DFT results

## Co<sub>3</sub>MnO<sub>8</sub> (No. 166)
r2SCAN+U+rVV10 results
m<sub>e</sub>* (DOS): 11 mₑ
conduction band effective density of states N<sub>c</sub> at 300 K: 9.5e+20 per cm³
energy of the next same-spin conduction band above the lowest conduction band: 0.01 eV
hole effective mass: 2.5 mₑ
hole density-of-states effective mass: 4.8 mₑ
effective density of states in the valence band at 300 K: 2.6e+20 per cm³

## Rb<sub>2</sub>HgSnSe<sub>4</sub> (No. 121)
r2SCAN+rVV10 results
effective mass of conduction electrons within the a–b plane: 0.62 mₑ
conduction-band effective mass along c: 0.23 mₑ

## In<sub>2</sub>V<sub>2</sub>O<sub>7</sub> (No. 227), (331) face
r2SCAN+U+rVV10 results
surface energy per unit area: 1.2 J m⁻²

## BSi<sub>2</sub>P (No. 122), external pressure of 4 GPa
r2SCAN results
remark: without LO-TO splitting
highest Γ-point phonon frequency: 794 cm⁻¹

## SrPd<sub>6</sub>Bi<sub>4</sub> (No. 187)
r2SCAN results
intraband plasma frequency: 3.99 eV
root-mean-square Fermi velocity: 5.45 ×10⁵ m/s
electrical resistivity times electron MFP: 17.8 ×10⁻¹⁶ Ω m²
plasma frequency along the direction where it is lowest: 3.68 eV
highest plasma frequency ω<sub>p</sub> in any direction: 4.53 eV
ρ × λ (best axis): 14.5 ×10⁻¹⁶ Ω m²

## Ba<sub>3</sub>Sc<sub>4</sub>O<sub>9</sub> (No. 166), free carriers (electrons)
r2SCAN + SOC results
600 K Seebeck coefficient when doped to 1e+18 carriers per cubic centimeter: -750 μV/K
600 K Seebeck coefficient when doped to 1e+19 carriers per cubic centimeter: -551 μV/K
600 K Seebeck coefficient when doped to 1e+20 carriers per cubic centimeter: -353 μV/K
600 K Seebeck coefficient when doped to 1e+21 carriers per cubic centimeter: -156 μV/K

## zircon ScVO<sub>4</sub>, -3.6% strain along [001], no Poisson relaxation
HSE06 results
calculated minimum direct band gap: 4.399 eV
median of the optical transition energies: 8.787 eV
strain-induced change in total energy: 17.56 meV/atom
uniaxial stress (tension positive): -13.63 GPa
experiment: unstrained ScVO4 (I41/amd): optical gap 3.49 eV (77 K, lowest band of the luminescence excitation spectrum)

## LiCaSn (No. 187)
r2SCAN results
ρλ product along the least favorable axis: 47.5 ×10⁻¹⁶ Ω m²

## ZrNb<sub>3</sub>Mn<sub>4</sub>Sb<sub>4</sub> (No. 215)
PBEsol results
maximum local magnetic moment: 1.46 Bohr magnetons
volume magnetization μ<sub>0M</sub>: 0.26 T
spin polarization ratio at the Fermi energy (absolute value): 90 %
energy by which FM order is favored over the best competing order: 79 meV per magnetic atom

## Y<sub>5</sub>Ir<sub>4</sub>Pd (No. 123), iridium-193 Mössbauer spectra
r2SCAN results
mean IS (vs. metallic Ir): 1.45 mm/s

## Ni<sub>7</sub>Cu (No. 225)
r2SCAN results
ε′(633 nm): -12
Im(ε) at 633 nm: 20

## RhZn<sub>2</sub>Ga (No. 194), (0001) face, d<sub>slab</sub> = 11.9 Å
PBEsol results
surface energy per unit area: 1.2 J m⁻²

## Ca<sub>2</sub>ZnIn (No. 123)
r2SCAN results
Zn quadrupolar coupling magnitude: 3.80 MHz
highest Zn NQR frequency: 1.14 MHz
electric field gradient V<sub>zz</sub> at In: 6.99 ×10²¹ V/m²
(V<sub>xx</sub> − V<sub>yy</sub>)/V<sub>zz</sub> at the In site: 0.00
In quadrupolar coupling magnitude: 130 MHz
highest In NQR frequency: 21.7 MHz

## CaO<sub>2</sub> (No. 15)
r2SCAN results
maximum phonon frequency: 892 cm⁻¹
average phonon wavenumber: 335 cm⁻¹
Θ<sub>D</sub> from the first moment of the phonon DOS: 643 K
largest frequency gap in the phonon band structure: 362 cm⁻¹
zero-point vibrational energy: 62.3 meV/atom
mass-specific isochoric heat capacity at 298 K: 0.829 kJ/(kg K)

## Hf<sub>2</sub>ON<sub>2</sub> (No. 1)
r2SCAN results
bulk/shear modulus ratio: 2.08
P-wave velocity V<sub>P</sub>: 5.95 km s⁻¹
transverse acoustic velocity: 3.22 km s⁻¹
Debye sound velocity v<sub>D</sub>: 3.60 km s⁻¹
Debye temperature (Θ<sub>D</sub>): 459 K
glass limit of κ<sub>lat</sub>: 1.3 W m-1 K-1

## Im-3m Nb(111) on Pnma PbBr2(001)
r2SCAN+rVV10 results
remark: this method failed a lab check: work of separation
work of separation W<sub>sep</sub>: 1.52 J m⁻²

## EuCmV2O8 (I-4m2)
r2SCAN results
atomic volume: 14 Å³/atom

## Ca5MgIn4 (P4/mmm)
r2SCAN results
intraband plasma frequency: 5.11 eV
root-mean-square Fermi velocity: 7.72 ×10⁵ m/s
electrical resistivity times electron MFP: 15.4 ×10⁻¹⁶ Ω m²
plasma frequency along the direction where it is lowest: 4.32 eV
highest plasma frequency ω<sub>p</sub> in any direction: 5.46 eV
ρ × λ (best axis): 13.9 ×10⁻¹⁶ Ω m²

## Rh<sub>3</sub>Sn<sub>4</sub>Sb<sub>3</sub>O<sub>20</sub> (No. 35), elements: metals
LDA results
minimum swap energy ΔE<sub>swap</sub> over pairs of unlike atoms: -0.39 eV

## LiGaGe (No. 186), (10-11) face, terminated by Ga over LiGe
r2SCAN results
vacuum work function: 3.9 eV

## LuBr3 (R-3)
r2SCAN+rVV10 shifted to the HSE06 gap results
ordinary refractive index at 589 nm: 1.95
n (E ∥ c, λ = 589 nm): 1.92

## Ba<sub>2</sub>Au<sub>3</sub>ZnGe<sub>4</sub> (No. 115)
r2SCAN results
bulk modulus B<sub>0</sub>: 72 GPa

## Ti<sub>2</sub>PdPtCu<sub>2</sub>In<sub>2</sub> (No. 115)
r2SCAN results
per-atom electron population of the occupied Cu(3d) states: 9.7
band center ε_3d − E<sub>F</sub> of occupied Cu states: -3.21 eV
per-atom electron population of the occupied In(5s) states: 1.2
band center ε_5s − E<sub>F</sub> of occupied In states: -6.73 eV
per-atom electron population of the occupied In(5p) states: 2.7
band center ε_5p − E<sub>F</sub> of occupied In states: -3.38 eV

## ZnSiAsP (No. 24), P-site C
r2SCAN with HSE06 band edges results
ε(0/-1) − E<sub>v</sub>: 0.04 eV
E<sub>c</sub> − ε(0/-1): 1.78 eV